compound & symmetry & system & method & remark & result & experiment \\
\hline
Ni$_{2}$PdSe$_{6}$ & C2/m & - & r²SCAN+rVV10 & - & interband ε2 (3 eV) 8.6; interband ε2 (5 eV) 3.7 & - \\
C$_{28}$H$_{32}$CdO$_{9}$ & C2 & - & HSE06+D3 & - & volume 9.2 Å³ per atom & volume 9.73 Å³/atom (295 K, diffraction) \\
MoPt$_{2}$Ta & I4/mmm & - & r²SCAN & - & reflectance (450 nm) 59 %; reflectance (550 nm) 60 %; reflectance (633 nm) 61 %; reflectance (650 nm) 62 % & - \\
As$_{3}$Bi$_{4}$Se & Pm & - & r²SCAN+rVV10 & - & volume 27.7 Å³ per atom & - \\
Ag$_{4}$Pt & I4/m & - & PET-OMat-S (machine-learned potential) & - & volume 17.2 Å³ per atom & - \\
Bi$_{2}$Ge$_{3}$O$_{9}$ & P6$_{3}$/m & CB electrons & r²SCAN+SOC & - & Seebeck coefficient at 900 K (doping 1e+18 per cm³) -711 μV/K; Seebeck coefficient at 900 K (doping 1e+19 per cm³) -512 μV/K; Seebeck coefficient at 900 K (doping 1e+20 per cm³) -316 μV/K; Seebeck coefficient at 900 K (doping 1e+21 per cm³) -131 μV/K & - \\
GdRhTe & F$\bar{4}$3m & - & r²SCAN & - & Curie temperature 18 K; mean field temperature 21 K; Curie Weiss temperature 21 K; magnon bandwidth 1.8 meV; spin wave stiffness 8.2 meV Å²; exchange stiffness 0.33 pJ/m & - \\
PPt$_{5}$Sn & P4/mmm & - & r²SCAN & - & colour CIELAB (L*) 78; colour CIELAB (a*) -2; colour CIELAB (b*) -2; colour CIELAB (C*) 3 & - \\
H$_{6}$Rh$_{3}$Y & R32 & - & r²SCAN & - & interband ε2 (0.5 eV) 16; interband ε2 (0.75 eV) 17; interband ε2 (1 eV) 21; interband ε2 (1.25 eV) 22; interband ε2 (1.5 eV) 14; interband ε2 (2 eV) 12 & - \\
CaNaO$_{4}$V & Cmcm & - & r²SCAN & - & hole mass (along a) 1.1 m_e; hole mass (along b) 6.1 m_e; hole mass (along c) 14 m_e & - \\
Ag$_{2}$EuGaGe & I4mm & - & r²SCAN & - & transverse speed of sound in a polycrystal 1.982 km/s; elastic Debye temperature 239.9 K & - \\
CaF$_{6}$Rh & R$\bar{3}$ & (0001) surface plane, Ca termination above 3 F, from the bulk band edges & r²SCAN & - & surface electron affinity 6.98 eV & - \\
AuCu$_{3}$ contact on AlN(0001) & - & - & r²SCAN & - & interface energy 1.94 J/m² & - \\
corundum (alumina) & - & $\mathrm{V_{Al}}$–$\mathrm{Mg_{Al}}$ pair & r²SCAN & Mg_Al–v_Al(-4) may not be converged; Mg_Al–v_Al can rearrange into a lower defect & transition level above valence band (-3/-4) 2.04 eV & - \\
AlCa$_{2}$O$_{6}$Rh & C2/m & - & r²SCAN & - & mean spins with what they induce (Rh) 1.99 μB & - \\
Ni$_{2}$RhZn$_{3}$ & Cmmm & - & r²SCAN & - & field gradient Vzz (Rh) 0.64 ×10²¹ V/m²; field gradient's asymmetry (Rh) 0.75 & - \\